Formula, Space group, Functional, Result, measured
KTl3F6, I4/m, r2SCAN with spin–orbit coupling, hole-band spin splitting 0.00 meV; spin-splitting coefficient α_VB 0.00 eV Å; conduction band spin-splitting energy 0.00 meV; conduction band spin splitting parameter α_c 0.00 eV Å, -
Ba3Al2Ge2, C2/m, r²SCAN, number of electrons in occupied 5p states per Ba atom 6.0; normalized first moment of the occupied Ba 5p projected density of states about E_F -13.93 eV; number of electrons in occupied 3p states per Al atom 2.6; normalized first moment of the occupied Al 3p projected density of states about E_F -2.11 eV; number of electrons in occupied 4s states per Ge atom 1.6; normalized first moment of the occupied Ge 4s projected density of states about E_F -7.98 eV, -
ScAuZnIn, F-43m, r²SCAN, imaginary part of the interband dielectric function at 3 eV 12; imaginary part of the interband dielectric function at 5 eV 7.8, -
palladium thiophosphate (Pd3P2S8), "P-3m1, No. 164", vdW-DF-cx, theoretical bandgap 1.4 eV, "optical gap = 2.0 eV (roughly, at 300 K, from a Tauc plot of transmittance, on an exfoliated single crystal)"